Computed values

When PbSeCl (space group No. 12) is calculated with r2SCAN+rVV10, the E_f is -0.90 eV per atom. When TiFeSb (space group No. 216) is calculated with r2SCAN, the E_f is -0.36 eV per atom. When tetragonal perovskite BTO is calculated with BLYP, the E_f is -3.21 eV per atom. When it is measured, the formation enthalpy is -394.8 kcal/mol. When Hg₃As₄O₁₂I₂ (space group No. 15) is calculated with r2SCAN+rVV10, the E_f is -1.07 eV per atom. We ran r2SCAN on Sr₃(BO₃)P (space group No. 194) and found that its E_f is -2.57 eV per atom. When MgZnPbAs2 (space group P3m1) is calculated with r2SCAN, the E_f is -0.38 eV per atom. When ordered NaBr₀.₈Cl₀.₂ (space group No. 71) is calculated with r2SCAN+rVV10, the E_f is -1.86 eV per atom. We ran r2SCAN on TaPd5Al4 (space group P4/mmm) and found that its E_f is -0.76 eV per atom. When La₆In₅Sn (space group No. 71) is calculated with r2SCAN, the E_f is -0.67 eV per atom. We ran PBEsol on Ti₃PdPt₂Ge₂Si (space group No. 38) and found that its E_f is -0.87 eV per atom. When C30H22 (space group P-1) is calculated with r2SCAN+rVV10, the E_f is 0.02 eV per atom. We ran r2SCAN on Mg₆Cu₂Al (space group No. 71) and found that its E_f is -0.05 eV per atom. We ran r2SCAN+rVV10 on Ra₄PbTe₅ (space group No. 139) and found that its E_f is -1.65 eV per atom. We ran r2SCAN+U on KV3O7 (space group Pmmn) and found that its E_f is -2.43 eV per atom. When Ac6N5F (space group C2/m) is calculated with PBEsol, the E_f is -1.46 eV per atom. When SrSnNbN₃ (space group No. 62) is calculated with r2SCAN, the E_f is -0.73 eV per atom. When Ca₂Pt₅Ge₃ (space group No. 72) is calculated with r2SCAN, the E_f is -0.83 eV per atom. We ran LDA on Ge2InGaBi2Se2 (space group P3m1) (1 + 1 superlattice) (remark: doubtful: it includes the strain energy of another functional's geometry) and found that its E_f is -0.14 eV per atom. When Cu₂HfGa (space group No. 194) is calculated with r2SCAN, the E_f is -0.32 eV per atom. When Mg₂Rh₃Sn (space group No. 65) is calculated with r2SCAN, the E_f is -0.62 eV per atom. We ran r2SCAN0 on Ca5(BO3)3F (space group Cm) and found that its E_f is -3.27 eV per atom. We ran r2SCAN on B33 HfPt (space group No. 63) and found that its E_f is -1.22 eV per atom. Experiment gives HfPt (Cmcm) a formation enthalpy of -226 kJ/mol (experimental value quoted from Gachon et al.). We ran r2SCAN on CaPd₂AsP (space group No. 139) and found that its E_f is -0.82 eV per atom. When AgAlSiO₄ (space group No. 82) is calculated with r2SCAN, the E_f is -2.55 eV per atom. When ordered TlInTe₀.₅Se₁.₅ (space group No. 42) is calculated with r2SCAN+rVV10, the E_f is -0.61 eV per atom. When GeNbO (space group No. 63) is calculated with r2SCAN, the E_f is -1.17 eV per atom. We ran PBEsol on Sn₂PbSi (space group No. 122) and found that its E_f is 0.18 eV per atom. We ran r2SCAN+rVV10 on CdICl (space group P21/m) and found that its E_f is -1.05 eV per atom. We ran r2SCAN+rVV10 on Hf₃Te (space group No. 82) and found that its E_f is -0.42 eV per atom. We ran r2SCAN on Ba3Ho2Cu2PtO10 (space group C2/m) and found that its E_f is -2.43 eV per atom. We ran PET-MAD-S 1.6 (machine-learned potential) on epsilon1-Cu3Ge (space group Pmmn) and found that its E_f is 0.02 eV per atom. We ran r2SCAN on chalcopyrite CdGeAs2 (space group I-42d) and found that its E_f is -0.15 eV per atom. In the lab, it shows a formation enthalpy of -64.8 kJ/mol.